{"formula": "Sr5CaTe6", "sg": "C2/m", "case": "holes", "xc": "r2SCAN+SOC", "thermopower S with 1e+18 carriers/cm³ at 900 K [μV/K]": 613, "thermopower S with 1e+19 carriers/cm³ at 900 K [μV/K]": 415, "thermopower S with 1e+20 carriers/cm³ at 900 K [μV/K]": 225, "thermopower S with 1e+21 carriers/cm³ at 900 K [μV/K]": 80}
{"formula": "Yb4Mn2Sn5 intermetallic", "sg": "C2/m", "xc": "DFT (r2SCAN)", "mean Bader basin volume V_Bader of Yb [Å^3]": 18.3, "mean Bader basin volume V_Bader of Mn [Å^3]": 17.6, "mean Bader basin volume V_Bader of Sn [Å^3]": 33.9}
{"formula": "ordered Mg0.5Hg0.5O", "sg": "R-3m", "case": "at 4 GPa", "xc": "hybrid DFT (HSE06)", "remark": "doubtful: two programs disagree under PBEsol", "shortest Hg nearest-neighbour distance [Å]": 1.972, "longest Hg bond length in the first coordination shell [Å]": 1.972}
{"formula": "HfPo", "sg": "P63/mmc", "xc": "DFT (PBEsol)", "remark": "without LO-TO splitting", "top zone-centre optical mode [cm^-1]": 141}
{"formula": "rubidium vanadium oxide (Rb3V3O8)", "sg": "P-3m1", "xc": "hybrid DFT (HSE06)", "computed bandgap [eV]": 2.84}
{"formula": "barium dysprosium telluride (BaDy2Te4)", "sg": "Pnma", "xc": "r2SCAN+rVV10", "DOS effective mass m_d* of the conduction band [m₀]": 0.51, "effective density of states for electrons at T = 300 K [cm⁻³]": 9e+18, "splitting between the lowest and second-lowest conduction bands [eV]": 0.23, "hole effective mass m_p* [m₀]": 0.51, "hole DOS mass m_dh [m₀]": 0.81, "effective density of states for holes at T = 300 K [cm⁻³]": 1.8e+19}
{"formula": "O8P2Rb2U", "sg": "P-3", "xc": "r2SCAN+U", "m_n* parallel to the (001) plane [m₀]": 8.8}
{"formula": "Ca2SiB2O7", "sg": "P-421m", "case": "Ca vacancy", "xc": "DD-RSH-CAM", "(2−/−) thermodynamic transition level above the valence band edge [eV]": 3.76, "(2−/−) thermodynamic transition level below the conduction band edge [eV]": 6.03}
{"formula": "Ti4Bi3 intermetallic", "sg": "I-43d", "xc": "DFT (r2SCAN)", "DOS at the Fermi level (SOC included) [per eV per atom]": 0.55}
{"formula": "thallium cobalt iron bromide (TlCoFe2Br8)", "sg": "P1", "xc": "r2SCAN+U+rVV10", "fully spin-polarised energy range at the top of the valence band [eV]": 0.39, "spin splitting between the conduction band edges [eV]": 0.99}
{"formula": "barium strontium manganese oxide (BaSrMnO4)", "sg": "I4mm", "xc": "r2SCAN+U", "average on-site IFC (Ba) [N/m]": 149, "average on-site IFC (Sr) [N/m]": 115, "average on-site IFC (Mn) [N/m]": 334, "average on-site IFC (O) [N/m]": 146}
{"formula": "half-Heusler MnPtSn", "xc": "vdW-DF2", "volume [Å^3/atom]": 22.0, "experiment": "volume 20.47 Å³/atom (diffraction)"}
{"formula": "potassium calcium chromium fluoride (KCaCrF6)", "sg": "P-31c", "xc": "r2SCAN+U", "computed bandgap [eV]": 4.29}
{"formula": "potassium manganese protactinium selenide (KMnPaSe4)", "sg": "P21/m", "xc": "r2SCAN+rVV10", "volume [Å^3/atom]": 27.6}
{"formula": "CaLaPtGe2", "sg": "C2/m", "case": "neutral La vacancy, La-rich", "xc": "DFT (r2SCAN)", "unrelaxed formation energy E_f [eV]": 4.87}
{"formula": "C8H24FeN2Se10Sn4", "sg": "I-4", "xc": "r2SCAN+rVV10", "elastic shear modulus [GPa]": 7.5, "E-modulus [GPa]": 19.2, "Poisson's ratio (μ)": 0.28, "theoretical density [g cm⁻³]": 3.30, "bulk modulus of elasticity [GPa]": 14.6, "A_U": 1.0}
{"formula": "CuGeLa3Se7", "sg": "P63", "case": "on the r2SCAN+rVV10 structure", "xc": "DD-RSH-CAM with spin-orbit coupling", "computed bandgap [eV]": 2.31, "experiment": "band gap 2.0 eV (hexagonal, approximate value)"}
{"formula": "VAl12 intermetallic", "sg": "Im-3", "xc": "DFT (r2SCAN)", "bulk modulus [GPa]": 90}
{"formula": "copper gallium chloride (CuGaCl4)", "sg": "P-42c", "case": "electron transport", "xc": "r2SCAN+SOC", "thermopower S with 1e+18 carriers/cm³ at 300 K [μV/K]": -407, "thermopower S with 1e+19 carriers/cm³ at 300 K [μV/K]": -216, "thermopower S with 1e+20 carriers/cm³ at 300 K [μV/K]": -71}
{"formula": "orthorhombic MnO3Y", "sg": "Pnma", "xc": "r2SCAN+U", "zz component of the Y electric-field-gradient tensor in its principal axis system [×10²¹ V/m²]": -6.65, "η_Q(Y)": 0.02, "zz component of the Mn electric-field-gradient tensor in its principal axis system [×10²¹ V/m²]": -0.98, "η_Q(Mn)": 0.52, "Mn quadrupolar coupling constant C_Q (absolute value) [MHz]": 7.79, "frequency of the uppermost Mn NQR line [MHz]": 2.23}
{"formula": "palladium(111) deposited on Hf-terminated strontium hafnate (101)", "xc": "r2SCAN+rVV10", "remark": "this method failed a lab check: a work of adhesion's change between two substrates", "interfacial work of separation [J/m2]": 1.48, "work of adhesion (limited to the metal's work of cohesion) [J/m2]": 1.48, "wetting angle [°]": 103}
{"formula": "BaSc2Te4", "sg": "Pnma", "case": "interstitial Sc", "xc": "DD-RSH-CAM", "remark": "further charges may be stable", "(2+/3+) thermodynamic transition level above the valence band edge [eV]": 0.45, "(2+/3+) thermodynamic transition level below the conduction band edge [eV]": 0.70, "(+/2+) thermodynamic transition level above the valence band edge [eV]": 1.11, "(+/2+) thermodynamic transition level below the conduction band edge [eV]": 0.05}
{"formula": "calcium titanium tin oxide (Ca2Ti2SnO8)", "sg": "C2/m", "case": "(100) slab, 10.4 Å film", "xc": "hybrid DFT (HSE06)", "computed bandgap [eV]": 4.05}
{"formula": "As2Ba2OZn2", "sg": "C2/m", "xc": "DFT (r2SCAN)", "electron effective mass along the b axis [m₀]": 0.15, "m_e* (6° from [001]) [m₀]": 0.61, "effective mass of electrons at an angle of 6° to the normal of the (100) plane [m₀]": 0.97}